According to r²SCAN with HSE06 band edges, a vacant O site in BaSbO₄B [Pnma] (site 4c at 0.41 0.25 0.58) (remark: further charges may be stable) has an emission bandwidth at 300 K for electron capture by a center of charge +1 of 0.63 eV. According to DD-RSH-CAM, a Mg dopant on an In site in In₂Se₂S [I4₁md] (remark: further charges may be stable) has a (+/0) defect level above the top of the valence band of 0.83 eV, a (+/0) defect level below the bottom of the conduction band of 2.26 eV, a (0/−) defect level above the top of the valence band of 0.87 eV and a (0/−) defect level below the bottom of the conduction band of 2.22 eV. According to DFT-r2SCAN, ordered MgHf₀.₅Zr₀.₅Rh₂ [P4/mmm] (remark: metallic, and in good metals electrons carry most of the heat) has a Wiedemann–Franz estimate of κe at T = 300 K of 60 W/mK, a K/G of 2.24, a speed of sound (longitudinal) of 5.31 km/s, a S-wave velocity VS of 2.81 km/s, a Debye sound velocity vD of 3.14 km/s, a Debye temp. of 371 K and a minimum lattice thermal conductivity of 0.96 W/mK. According to MACE-MPA-0 (machine-learned potential), Ta2NbAl9 [Fmmm] has an isotropic shear modulus μ (Hill approximation) of 116.5 GPa, a Young's modulus (Voigt–Reuss–Hill average) of 281.8 GPa, a Poisson's ratio from the Hill-averaged bulk and shear moduli of 0.209, a longitudinal sound speed in the polycrystalline material of 7.087 km/s, a polycrystalline shear wave velocity of 4.300 km/s and a Debye temperature from elastic constants of 569.6 K. According to DFT-r2SCAN, K₂Ge₂H₄ICl [Pm] has a volume of 23.7 Å³ per atom. At the DFT-r2SCAN level, Mo₆ThSe₃S₅ [R3] shows an optical dielectric constant calculated with r2SCAN of 14.93. At the r²SCAN with HSE06 band edges level, a Sc dopant on a Zr site in c-Zr₃N₄ [I4̄3d] shows a (0/−) defect level above the top of the valence band of 0.01 eV and a (0/−) defect level below the bottom of the conduction band of 1.56 eV. At the r²SCAN+rVV10 level, a film of Fm3̄m KH(100) on R3̄m Ba₃Nb₂O₈(011̄2) shows a W_sep of 0.423 J/m^2, a minimum interfacial distance of 2.56 Å and an interfacial dipole energy of -0.188 eV. According to DFT-r2SCAN, AlMnEr [Imma] has a compression modulus of 73 GPa. As measured, Cd2SnO4 (Pbam) has a = 5.546, b = 9.888, c = 3.193 Å (diffraction, on the paper's own axes). At the vdW-DF3-opt2 level, Cd2SnO4 [Pbam] shows a lattice parameter along the a axis of 5.605 Å, a unit-cell edge length b of 9.971 Å and a c-axis lattice parameter of 3.214 Å. According to r²SCAN+rVV10, a film of I4/mmm TiGa₃(001) on I4₁/amd Mg₂NF(001) has a minimum interfacial distance of 1.97 Å and an interfacial dipole energy of 1.67 eV. According to DFT-r2SCAN, MgRuB2 [Pnma] has a plasma frequency of 2.37 eV, a Fermi velocity vF (rms) of 3.17 ×10⁵ m/s, a λ × ρ0 of 30.4 ×10⁻¹⁶ Ω m², a ħω_p,min of 1.55 eV, a highest plasma frequency ωp in any direction of 3.09 eV and an electrical resistivity times electron mean free path (ρ·λ) for transport along the best axis of 19.8 ×10⁻¹⁶ Ω m². At the DFT-HSE06 level, a neutral vacant S site (site 2 of 2) in Hf₄BaS₈ [R3̄m] (26-atom cell) shows a density of states within about 0.4 eV of the Fermi energy of 0.319 states/eV per atom. At the DFT-PBEsol level, a neutral Au vacancy (site 4 of 5) in Au14AgAl [P4/mmm] (32-atom cell, from the pure elements) shows an energy of formation of 0.66 eV. According to DFT-PBEsol, Sc₂S [I4/mmm] has a volume of 16.9 Å³ per atom. At the DFT-PBEsol level, Pt₈Ru [I4/mmm] shows a density of states within about 0.2 eV of the Fermi energy of 1.793 states/eV per atom, an isotropic shear modulus μ (Hill approximation) of 88.61 GPa, a Young's modulus (Voigt–Reuss–Hill average) of 241.6 GPa, an elastic tensor component C11 of 412.8 GPa, an elastic tensor component C12 of 218.8 GPa and an elastic tensor component C13 of 248.8 GPa.